Cu2SnPS4F in P21
functional: r2SCAN+rVV10
ρ: 4.17 g/cm^3
energy relative to the most stable decomposition products: 57 meV/atom
cohesion energy: 3.85 eV/atom

TiPdIn₂ in Cmcm
functional: DFT (r2SCAN)
absolute value of eQV_zz/h at the palladium nucleus: 31.0 MHz
Pd NQR frequency ν_NQR (highest line): 8.85 MHz
In-site Vzz: 6.90 ×10²¹ V/m²
In quadrupolar asymmetry parameter ηQ: 0.88
absolute value of eQV_zz/h at the indium nucleus: 129 MHz
In NQR frequency ν_NQR (highest line): 20.1 MHz

BeZn₃SeTe₃ in Cm
functional: PET-OMAD-S (machine-learned potential)
frequency of the lowest Γ-point optical mode (negative values denote imaginary frequencies): 42.19 cm-1

(010) MgCd₂Se₃ surface in Imm2, film thickness 19.2 Å
functional: PET-OMat-S (machine-learned potential)
surface energy σ: 0.28 J m⁻²

UFe₈Al₄ in I4/mmm
functional: DFT (r2SCAN)
real part of the dielectric function at 633 nm: -7.9
absorptive part ε2 of the complex permittivity for 633 nm light: 22

Bi_Ge or Bi_Si at the Si₀.₅Ge₀.₅/Ge(001) heterointerface, 1.55 × 10¹⁴ atoms per square centimeter
functional: hybrid DFT (HSE06)
remark: the alloy is an ordered stand-in
energy difference ΔE for Ge-site substitution in bulk-like Ge, measured from the main interface site: 0.08 eV
relative energy when substituting for Ge in the first Si₀.₅Ge₀.₅ atomic layer (main interface site = 0): 0.00 eV
dopant energy on the Ge lattice site in the second Si₀.₅Ge₀.₅ atomic layer from the interface, relative to the primary interface site: 0.01 eV
energy at the Ge site in bulk Si₀.₅Ge₀.₅ relative to the main interface site: -0.03 eV

Ag₂In₂SeS₃ in C2, free holes
functional: HSE06 + spin-orbit coupling
maximum power factor per unit relaxation time (PF/τ) at 300 K: 10 ×10¹⁰ W/(m K² s)
maximum power factor per unit relaxation time (PF/τ) at 600 K: 32 ×10¹⁰ W/(m K² s)
maximum power factor per unit relaxation time (PF/τ) at 900 K: 50 ×10¹⁰ W/(m K² s)

rocksalt lanthanum monosulfide
functional: r2SCAN0
isotropic shear modulus: 42.7 GPa
effective isotropic Young modulus Y: 111 GPa
isotropic Poisson ratio ν: 0.293
single-crystal elastic constant C11: 206 GPa
single-crystal elastic constant C12: 30.5 GPa
single-crystal elastic constant C13: 30.5 GPa

(100) Pr₁₂Ni₆Zn surface in Im3̄, spin polarisation off
functional: DFT (r2SCAN)
surface energy σ: 1.00 J m⁻²

Sr4CaO5 in I4/m
functional: DFT (r2SCAN)
bulk-to-shear modulus ratio: 1.55
longitudinal speed of sound: 6.18 km/s
shear wave velocity: 3.64 km/s
average speed of sound: 4.03 km/s
T_Debye: 471 K
minimal lattice thermal conductivity (k_min): 1.2 W/m-K

Rb₂Au₂PuSe₄ in C2/m
functional: r2SCAN+rVV10
N(EF) with SOC: 0.38 per eV per atom

LaCrO₄(OH) in P2₁/c
functional: DFT (r2SCAN)
cell volume per atom: 13.1 Å³/atom
observed: volume 13.08 Å³/atom (diffraction)